Computed values

When Au substituting for Mg in chalcopyrite MgSiP2 (I-42d) (1 in 16) is calculated with HSE, the calculated widest gap near the Fermi level is 0.906 eV, the net spin moment of the cell is 1 μB and the largest spin moment on one atom is 0.179 μB. Measurements on undoped MgSiP2 (chalcopyrite, I-42d) find a band gap of 2.34 eV (UV-vis-NIR transmittance).

When a neutral Br interstitial in MoOBr4 (I4) (30-atom cell) is calculated with RS-DDH, the calculated widest gap near the Fermi level is 0.480 eV, the calculated gap between filled and empty levels is 0.292 eV, the net spin moment of the cell is 1 μB and the largest spin moment on one atom is 0.384 μB.

We ran GGA-PBEsol on RbCrSe$_{2}$ (No. 166) and found that its calculated widest gap near the Fermi level is 0.861 eV and its calculated gap between filled and empty levels is 0.861 eV.

We ran DSH on a S$_{\mathrm{Sb}}$ center (7-fold site) in Ba$_{5}$Sb$_{4}$ (No. 14) (1 out of 16) and found that its calculated widest gap near the Fermi level is 0.653 eV, its calculated gap between filled and empty levels is 0.653 eV and its net spin moment of the cell is 1 μB.

When a neutral Te$_{\mathrm{Se}}$ center (site 1 of 3) in ordered WSe$_{1.5}$Te$_{0.5}$ (No. 187) (cell size N$_{atoms}$ = 36) is calculated with evGW0@PBEsol, the calculated widest gap near the Fermi level is 1.132 eV and the calculated gap between filled and empty levels is 1.132 eV.

We ran PBEsol0 on Al substituting for In in In2SbBi (P-4m2) (1 in 16) and found that its calculated widest gap near the Fermi level is 0.876 eV and its calculated gap between filled and empty levels is 0.876 eV.

When an Ag$_{\mathrm{Cd}}$ center in CdZn$_{3}$Se$_{3}$Te (No. 160) (1 out of 4) is calculated with r²SCAN, the calculated widest gap near the Fermi level is 1.174 eV and the calculated gap between filled and empty levels is 0.000 eV.

When In substituting for Ni in perovskite KNiF3 (Pm-3m) (1 in 6) is calculated with HSE (remark: doubtful: the moment doesn't fit the electron count, so bands are partly filled on this k-mesh), the calculated widest gap near the Fermi level is 4.298 eV, the calculated gap between filled and empty levels is 0.000 eV, the net spin moment of the cell is 1.5 μB and the largest spin moment on one atom is 1.768 μB. In the lab, undoped KNiF3 (cubic perovskite, Pm-3m) shows a band gap of 6.2 eV (approximate value).

When a neutral V$_{\mathrm{Ca}}$ center in BaCaZnSe$_{3}$ (No. 63) (cell size N$_{atoms}$ = 36) is calculated with r2SCAN+D3(BJ) (remark: doubtful: the moment doesn't fit the electron count, so bands are partly filled on this k-mesh), the calculated widest gap near the Fermi level is 2.122 eV and the calculated gap between filled and empty levels is 0.000 eV.

We ran HISS on Ca$_{2}$MnSbO$_{6}$ (No. 11) (remark: not the ground state) and found that its calculated widest gap near the Fermi level is 3.144 eV, its calculated gap between filled and empty levels is 3.144 eV and its largest spin moment on one atom is 3.538 μB.

When TiS$_{2}$ (No. 87) is calculated with HSE, the calculated widest gap near the Fermi level is 1.004 eV and the calculated gap between filled and empty levels is 1.004 eV. As measured, TiS2 (P-3m1) has a band gap of 0.3 eV (give or take 0.1, an indirect gap, at an unstated temperature, by angle-resolved photoemission, on a nearly stoichiometric sample).

When NbGaF$_{6}$ (No. 148) is calculated with GGA-PBEsol, the calculated widest gap near the Fermi level is 3.246 eV and the calculated gap between filled and empty levels is 3.246 eV.

When a two-dimensional (2D) nanosheet of CaBi$_{2}$S$_{4}$ is calculated with HISS, the calculated widest gap near the Fermi level is 2.561 eV and the calculated gap between filled and empty levels is 2.561 eV.

When Li$_{5}$CuO$_{4}$ (No. 12) is calculated with HSE, the calculated widest gap near the Fermi level is 2.749 eV and the calculated gap between filled and empty levels is 2.749 eV.

We ran MGGAC on a neutral V$_{\mathrm{Te}}$ center (next to 2 Cd and 2 Hg) in CdHg$_{2}$SeTe$_{2}$ (No. 44) (cell size N$_{atoms}$ = 30) and found that its calculated widest gap near the Fermi level is 1.126 eV and its calculated gap between filled and empty levels is 1.126 eV.

When Ni substituting for Cu in YCuOSe (P4/nmm) (1 in 8) is calculated with SCAN0 (remark: doubtful: the run may have ended in a false, metastable or unconverged electronic or spin state), the calculated widest gap near the Fermi level is 1.358 eV and the calculated gap between filled and empty levels is 0.000 eV. In experiments on undoped YCuOSe (tetragonal, P4/nmm), the optical gap is 2.58 eV (powder, direct, diffuse reflection).